r²SCAN run on ZrPd4Zn2Ga [P4/mmm] finished: wavelength (dip in reflectance) = 630 nm, reflectance (dip in reflectance) = 41 %
r²SCAN run on tetragonal Zr2TcAu [No. 123] finished: shear modulus = 50 GPa, Young's modulus = 135 GPa
r2SCAN+U run on rhombohedral Tl2FeTiO6 [No. 146] finished: plasma frequency = 1.01 eV, rms Fermi velocity = 1.79 ×10⁵ m/s, resistivity times mean free path = 104 ×10⁻¹⁶ Ω m², lowest plasma frequency = 0.85 eV, highest plasma frequency = 1.28 eV, resistivity times mean free path along best axis = 97.2 ×10⁻¹⁶ Ω m²
r²SCAN run on orthorhombic ytterbium(II) bromide [No. 58] finished: volume = 32 Å³/atom; vs measured: volume 33.46 Å³/atom (diffraction)
r²SCAN run on UCuP2 [I4/mmm] finished: resistivity times mean free path along worst axis = 57.4 ×10⁻¹⁶ Ω m², spin polarisation of current = -63 %
r2SCAN and r2SCAN+rVV10 run on tetragonal Mg2CdZnSe4 [No. 121] (remark: signs depend on the cell's orientation) finished: Pockels coefficient (r63) = 1.83 pm/V, Pockels coefficient (r41) = 1.67 pm/V
r²SCAN run on Sc3Ru2In3 [P-62m] finished: electrons per atom (filled shells, In 5p) = 2.2, band centre from the Fermi level (filled shells, In 5p) = -2.76 eV
HSE06 + SOC run on monoclinic YAgSn2Se4 [No. 10], mobile holes (h⁺) finished: Seebeck coefficient at 300 K (doping 1e+18 per cm³) = 525 μV/K, Seebeck coefficient at 300 K (doping 1e+19 per cm³) = 330 μV/K, Seebeck coefficient at 300 K (doping 1e+20 per cm³) = 157 μV/K, Seebeck coefficient at 300 K (doping 1e+21 per cm³) = 41 μV/K
MACE-MPA-0 (machine-learned potential) run on hexagonal TiMnPb [No. 194] finished: elastic constant C44 = 37.79 GPa, Poisson's ratio (Hill average) = 0.319, longitudinal speed of sound in a polycrystal = 3.783 km/s, transverse speed of sound in a polycrystal = 1.951 km/s, elastic Debye temperature = 246.3 K
r²SCAN run on Ca6VN5 [P63/mcm], at 300 K finished: frequency below which heat is carried (50%) = 69 cm-1, frequency below which heat is carried (90%) = 214 cm-1
vdW-DF3-opt2 run on orthorhombic Cs2HgSn3Se8 [No. 19] finished: theoretical band gap = 0.8 eV; vs measured: band gap 1.96 eV (orthorhombic)
r2SCAN+rVV10 run on rhombohedral Cs2LiInCl6 [No. 166] finished: electron density of states mass = 1.2 m_e, effective density of conduction states at 300 K = 3.2e+19 per cm³, distance to the next conduction band = 0.34 eV, hole mass = 3.9 m_e, hole density of states mass = 3.1 m_e, effective density of valence states at 300 K = 1.4e+20 per cm³
r2SCAN+U shifted to the HSE06 gap run on triclinic Mn3Cr2Ti(PO4)6 [No. 1] finished: refractive index at 589 nm (at 52° from a) = 1.84, refractive index at 589 nm (nearly perpendicular to the ac plane) = 1.90, refractive index at 589 nm (at 24° from c) = 1.96
HSE06 with spin-orbit coupling where it matters, averaged at 300 K, over all directions run on orthorhombic BaCd2Te3 [No. 31], carriers: holes finished: mean hole mass in HSE06 = 0.62 mₑ
PET-MAD-S 1.6 (machine-learned potential) run on hexagonal LiBaAs [No. 194] finished: elastic constant C44 = 29.10 GPa, Poisson's ratio (Hill average) = 0.185, longitudinal speed of sound in a polycrystal = 4.166 km/s, transverse speed of sound in a polycrystal = 2.589 km/s, elastic Debye temperature = 282.4 K
r²SCAN run on ZnMn2Se4 [Fd-3m] finished: shear modulus = 18.5 GPa, Young's modulus = 51.0 GPa, Poisson ratio = 0.38, density = 5.39 g/cm³, hydrostatic bulk modulus = 68.4 GPa, universal anisotropy index = 3.6
r²SCAN run on monoclinic Sr2Pd2Ga [No. 15] finished: colour CIELAB (L*) = 81, colour CIELAB (a*) = -2, colour CIELAB (b*) = 10, colour CIELAB (C*) = 10
r²SCAN run on orthorhombic zirconium dioxide [No. 62], temp. 600 K finished: frequency below which heat is carried in 100 nm grains (50%) = 115 cm-1, frequency below which heat is carried in 100 nm grains (90%) = 379 cm-1
r²SCAN run on orthorhombic RuOs2O6 [No. 58] finished: largest atomic moment = 0.54 μB, magnetisation = 0.00 T, size of the spin polarisation at Fermi level = 0.00 %, lead of parallel spins over the best other order = -9 meV per magnetic atom
r²SCAN run on (1 1 0)-oriented orthorhombic La2Pd3Al5 surface [No. 72], outermost layer a half layer of La, subsurface Pd and, on the other side, outermost layer a half layer of La, subsurface PdAl finished: mean surface energy = 1.40 J/m², mean tensile surface stress averaged over directions = 0.7 N/m
r2SCAN+rVV10 run on hexagonal ordered Ta0.25Nb0.75Te2 [No. 187] (remark: the magnetic order is undecided) finished: largest atomic moment = 0.60 μB, magnetisation = 0.06 T, size of the spin polarisation at Fermi level = 18 %, lead of parallel spins over the best other order = 0.0 meV per magnetic atom
r2SCAN+rVV10 run on monoclinic Li2CeYTe4 [No. 10] finished: nearest neighbours (Li–Te) = 3.02 Å, nearest neighbours (Y–Te) = 3.09 Å, nearest neighbours (Ce–Te) = 3.16 Å
r2SCAN + SOC run on hexagonal HfBe5 [No. 191], n-type conduction (remark: The undoped crystal's own electrons and holes change the coefficient by 10 μV/K or more up to 10²¹ per cm³ at 300 K, up to 10²¹ at 600 K and up to 10²¹ at 900 K, and the second set's often at heavier doping and lower temperature too. Those values, of which some even have their sign reversed, hang on the overlap, and on giving electrons and holes the same relaxation time. HSE06 gives these bands no gap) finished: Seebeck coefficient at 300 K (doping 1e+18 per cm³) = 10 μV/K, Seebeck coefficient at 300 K (doping 1e+19 per cm³) = 10 μV/K, Seebeck coefficient at 300 K (doping 1e+20 per cm³) = 10 μV/K, Seebeck coefficient at 300 K (doping 1e+21 per cm³) = 9 μV/K
r2SCAN+U run on monoclinic Sr2CoNpO6 [No. 14] finished: energy above hull = 0.0 meV/atom, density = 6.92 g/cm³
r²SCAN run on orthorhombic MgTeO4 [No. 65] finished: formation energy = -1.8 eV/atom
Hartree-Fock run on triclinic CdHgC4N4S4 [No. 1], neutral missing N atom, 28-atom supercell finished: net spin moment of the cell = 1 μB, largest spin moment on one atom = 0.537 μB
r2SCAN+rVV10 run on LiHgI [Cmcm] finished: mean Bader basin volume (Li) = 4.2 Å³, mean Bader basin volume (Hg) = 43.9 Å³, mean Bader basin volume (I) = 54.1 Å³
HSE06 run on triclinic Sr4As2ClBr [No. 1] finished: volume = 33 Å³/atom
PET-MAD-S 1.6 (machine-learned potential) run on triclinic LiCuAl2SeTe3 [No. 1] finished: formation energy = -0.7 eV/atom
r²SCAN run on TlV2O6 [C2/m] finished: daylight through a 10 nm film = 79 %, width of hyperbolic range = 0.25 eV, mean interband ε2 from 800 to 2500 nm = 3.0
r2SCAN+rVV10 run on monoclinic Zn3TeSe2 [No. 9] finished: rms displacement along one axis at 0 K (Zn) = 0.049 Å, rms displacement along one axis at 0 K (Te) = 0.038 Å, rms displacement along one axis at 0 K (Se) = 0.042 Å
HSE06 run on PbB4O7 [Pmn21], N on O's site, site 4b at 0.22 0.87 0.32 finished: transition level above valence band (0/-1) = 1.52 eV, transition level below conduction band (0/-1) = 4.10 eV